SrPd4Si [P6/mmm], (11-22) surface
functional: DFT-r2SCAN
specific surface energy: 1.2 J m-2

PtAg7 [Fm-3m, #225]
functional: PBEsol+SOC
resistivity temperature coefficient α at 300 K: 0.35 % per K
electrical resistivity at 77 K: 0.53 μΩ·cm
8 nm wire resistivity at 300 K along the best of three axes: 21 μΩ·cm
current-weighted MFP at 300 K: 53 nm
transport relaxation time τ_tr (Drude model, 300 K): 48 fs
Wiedemann–Franz estimate of κ_e at T = 300 K: 260 W m-1 K-1

Hg2P3Cl [C2/c, #15]
functional: r²SCAN shifted to the HSE06 gap
refractive index n at 40° from [100] (λ = 589 nm): 3.56
refractive index along the b axis at 589 nm: 3.64
principal refractive index at 589 nm (axis inclined 32° to c): 3.87

Ag2BeSiSe4 [I-4]
functional: DFT-r2SCAN
remark: signs depend on the cell's orientation
frequency-doubling coefficient d14: 22.2 pm/V
frequency-doubling coefficient d31: 10.3 pm/V

primitive mixed CuAu copper zinc tin selenide
functional: DFT-PBEsol
V/N: 23 A^3/atom
measured: Cu2ZnSnSe4 (I-42m): volume = 22.93 Å³/atom (diffraction)

ZnSc2O4 spinel, Dy substitutional on Sc
functional: r²SCAN with HSE06 band edges
remark: 4f levels left out
(+1/0) CTL above the VBM: 0.24 eV
(+1/0) CTL below the CBM: 4.64 eV

Ta3Ni2Si [Fd-3m]
functional: DFT-r2SCAN
absorption cross section per unit volume of a small sphere in water from 400 to 700 nm: 13 μm²/μm³
absorption cross section per unit volume of a small sphere in water from 700 to 1350 nm: 4.2 μm²/μm³

P2S2Se [Immm]
functional: DFT (LDA)
electronic density of states near the Fermi level (within about 0.2 eV): 0.271 states/eV per atom

SrLaGaGe [Amm2, #38]
functional: DFT-r2SCAN
5d orbital population per La atom (occupied states): 2.1
lanthanum 5d band centre (filled states only, Fermi level at zero): -1.77 eV
4f orbital population per La atom (occupied states): 0.1
lanthanum 4f band centre (filled states only, Fermi level at zero): -1.38 eV
4s orbital population per Ga atom (occupied states): 1.3
gallium 4s band centre (filled states only, Fermi level at zero): -5.86 eV

Sr4As2Te [Fd-3m]
functional: r²SCAN+rVV10 shifted to the HSE06 gap
zero-frequency electronic refractive index: 2.28
optical permittivity ε_opt: 5.21
589 nm refractive index: 2.55
absorption threshold for vertical transitions at α = 1 μm⁻¹: 2.66 eV
calculated E_onset − E_g: 0.79 eV
absorption threshold for vertical transitions at α = 10 μm⁻¹: 2.90 eV

tetragonal ZrO2(101) on α-GaGeTe(0001)
functional: r²SCAN+rVV10
W_sep: 0.333 J m-2
smallest cross-interface atomic separation: 3.27 Å
interfacial dipole: 0.628 eV

CuMnP2S6 [C2, #5]
functional: r²SCAN+rVV10
⟨q_Bader⟩(Cu): 0.71 e
⟨q_Bader⟩(Mn): 1.29 e
⟨q_Bader⟩(P): 1.34 e
⟨q_Bader⟩(S): -0.78 e

Mn2NiPdAl4 [Pmmm, #47], ε_biax = +4.5% in the (001) plane
functional: MACE-MPA-0 (machine-learned potential)
V/N: 14 A^3/atom

tetragonal tungstic oxide [P4/ncc, #130], Er substitutional on W, doped with 25% erbium
functional: DFT-PBEsol
total spin moment per cell: 5.997 μB
largest local magnetic moment (spin contribution): 3.122 μB

Sr2AuAs [Fm-3m, #225]
functional: r²SCAN+rVV10 shifted to the HSE06 gap
direct absorption coefficient at 589 nm: 36 per μm
photovoltaic efficiency limit of a 0.5 μm film from direct optical transitions: 19.9 %

Rh7Sn3B2 [Cmmm]
functional: DFT-r2SCAN
V/N: 14 A^3/atom

RuCuAl3 [I4mm, #107]
functional: DFT-PBEsol
frequency of the lowest Γ-point optical mode (negative values denote imaginary frequencies): 139.3 1/cm

Cs2LiCr3F12 [R-3m, #166]
functional: r²SCAN+U
formation energy per atom: -3.1 eV per atom

Cs2NaAlF6 [Fm-3m]
functional: DFT-PBEsol
V/N: 16 A^3/atom
measured: Cs2NaAlF6 (R-3m): volume = 16.42 Å³/atom (diffraction)

beta-gallia, Be substitutional on Ga next to a Li substitutional on Ga
functional: PBE0
remark: the host may rearrange around Be_Ga–Li_Ga(+1)
E_b ((Be_Ga–Li_Ga)^• from Be_Ga^× + Li_Ga^•, positive means attraction): 0.66 eV

Mg3V2O8 [Cmce]
functional: DFT-r2SCAN
longest V–neighbour distance in the first coordination sphere: 1.792 Å

hexagonal Rb3Bi
functional: r²SCAN+rVV10
nearest-neighbour Rb–Bi distance: 3.70 Å

DyCoSi [Pnma, #62]
functional: DFT-r2SCAN
L*: 74
a*: -3
yellowness (b*): 2
C* (CIELAB color): 3

(010) C6H3B3F9K3 surface [P-1, #2], F-terminated, with KHF beneath, from the bulk band edges
functional: DFT-HSE06
surface electron affinity: 1.1 eV

La2RhAg [R3m, #160]
functional: DFT-r2SCAN
L*: 75
a*: 0.00
yellowness (b*): 3
C* (CIELAB color): 3

CuAl2(P2O7)2 [P21/c]
functional: r²SCAN shifted to the HSE06 gap
refractive index along the b axis at 589 nm: 1.57
n (λ = 589 nm, E nearly ⊥ bc): 1.58
principal refractive index at 589 nm (axis inclined 5° to c): 1.62

K4Ce3S8 [R-3m]
functional: r²SCAN+rVV10
energy above hull (E_hull): 103 meV per atom
E_coh per atom: 4.55 eV per atom
ρ: 3.00 g/cm3

Nb2FeRh5 [Pbam]
functional: DFT-r2SCAN
4d orbital population per Nb atom (occupied states): 4.1
niobium 4d band centre (filled states only, Fermi level at zero): -3.25 eV
3d orbital population per Fe atom (occupied states): 6.5
iron 3d band centre (filled states only, Fermi level at zero): -2.92 eV
4d orbital population per Rh atom (occupied states): 8.2
rhodium 4d band centre (filled states only, Fermi level at zero): -3.03 eV

Y2AgGa3 [P63/mmc]
functional: DFT-r2SCAN
N(E_F): 0.42 per eV per atom

BaAl4S7 [Pmn2_1, #31]
functional: DFT-r2SCAN
pressure coefficient of the band gap dE_g/dP: -102 meV/GPa
calculated dE_g/d ln V: 3.60 eV
calculated direct-gap volume deformation potential a_V: 2.64 eV
modulus of hydrostatic compression: 35.2 GPa

Pt4Ag3Sn [I4/mmm, #139]
functional: SG4
electronic density of states near the Fermi level (within about 0.2 eV): 0.344 states/eV per atom

ordered Mg0.5Zn0.5Se [Cm, #8]
functional: DFT-HSE06
transverse wave speed c_T in a polycrystalline solid: 2.303 km/s
Debye temperature from elastic wave velocities: 263.6 K